Formula; Symmetry; Case; Method; Remark; Result; experiment
ZrCoIn; P-62m; -; r2SCAN meta-GGA; -; calculated E_gap 0.0 eV; -
HfTaN(210) surface; P4/nmm; -; r2SCAN meta-GGA; -; surface energy γ 2.4 J m-2; -
C5H5BO4; P21/c; +2.4% biaxial strain parallel to (001), zero out-of-plane strain; r2SCAN+D3(BJ); -; calculated direct band gap 2.799 eV; -
InSnF3; Cm; -; r2SCAN+rVV10; -; "number of 5p electrons per tin atom in filled states 1.0; normalized first moment of the occupied Sn 5p projected density of states about the VBM -4.38 eV; number of 2p electrons per fluorine atom in filled states 5.6; normalized first moment of the occupied F 2p projected density of states about the VBM -5.50 eV"; -
Zr4CuO2; Cmcm; -; r2SCAN+rVV10; -; bulk modulus B 177 GPa; -
CuIn2F8; C2/m; -; r2SCAN meta-GGA; -; electron band mass 6.60 mₑ; -
beta-TeO3; -; -3% biaxial strain parallel to (0001); GGA-PBEsol; -; frequency of the lowest Γ-point optical mode (negative values denote imaginary frequencies) 193.7 cm⁻¹; -
MgCdP2O7; C2; -; r2SCAN meta-GGA; -; "electric field gradient Vzz at P 6.29 ×10²¹ V/m²; P-site field-gradient asymmetry parameter 0.18"; -
interface between MoNi3 and O-terminated diamond(111); -; -; r2SCAN meta-GGA; -; interface energy -2.37 J m-2; -
Bi2IrSe4Cl; C2/m; -; r2SCAN+rVV10; -; "E_hull 37 meV atom⁻¹; atomisation energy per atom 3.63 eV/atom; ρ 8.37 g cm⁻³; E_form (SOC) -0.476 eV/atom"; -
Ba2Bi2CuMgF14; C2/c; -; r2SCAN+U; -; "opposite-spin valence band edge below the VBM 0.03 eV; energy of the other spin channel's band edge above the conduction band minimum 2.42 eV"; -
MnNi4Zn; P-1; -; r2SCAN meta-GGA; -; "magnetic moment on the manganese atom 3.52 μ_B; magnetic moment on the zinc atom -0.03 μ_B"; -
CdGa4Bi4O; R3m; -; r2SCAN meta-GGA; -; ΔHf -0.2 eV/atom; -
Sn0.636Zr0.364Se2; P-3m1; random alloy; r2SCAN+rVV10; -; "mean separation between nearest-neighbor tin and selenium atoms 2.71 angstrom; mean separation between nearest-neighbor zirconium and selenium atoms 2.71 angstrom"; -
HgCdS2(110) surface; Pna21; terminated by HgS over CdS, from the bulk band edges; HSE06 hybrid DFT; -; surface EA 4.9 eV; -
C12H12N4NiO4; Fddd; -; r2SCAN+rVV10; -; ΔHf -0.3 eV/atom; -
Ca3MnBr8; R-3m; -; r2SCAN+U+rVV10; -; "effective mass of electrons in the (001) plane 0.59 mₑ; c-axis electron effective mass 1.7 mₑ"; -
Ba2CaLa; P4mm; -; r2SCAN meta-GGA; -; "electric field gradient Vzz at La 5.78 ×10²¹ V/m²; La-site field-gradient asymmetry parameter 0.00; magnitude of CQ(La) 28.8 MHz; highest nuclear quadrupole resonance frequency of lanthanum 6.17 MHz"; -
YPo; Fm-3m; -; PET-MAD-S 1.6 (machine-learned potential); -; volume 32 Å3/atom; volume = 30.53 Å³/atom (diffraction)
K2NaInF6; I4/m; lattice parameters set to Rb2NaInF6 values; r2SCAN meta-GGA; -; frequency of the lowest Γ-point optical mode (negative values denote imaginary frequencies) -39.96 cm⁻¹; -
B27 HfB; -; -; r2SCAN meta-GGA; -; density of states at the Fermi level 0.37 per eV per atom; -
ScTa6Sn6; P6/mmm; -; r2SCAN meta-GGA; -; "Ta–Ta nearest-neighbor distance 2.86 angstrom; minimum Ta–Sn interatomic distance 2.90 angstrom; minimum Sc–Sn interatomic distance 3.04 angstrom"; -
a-In2O3-SnO2 (molar ratio 73.9:26.1); -; -; r2SCAN+rVV10; a learned potential made the glass; "Born effective charge averaged over In atoms 3.29 e; Born effective charge averaged over O atoms -2.16 e; Born effective charge averaged over Sn atoms 4.02 e"; -
V3Ag; Cmmm; -; vdW-DF-cx; -; "electronic density of states near the Fermi level (within about 0.2 eV) 1.097 states/eV per atom; Fermi velocity averaged over the Fermi surface 2.766 10⁵ m/s"; -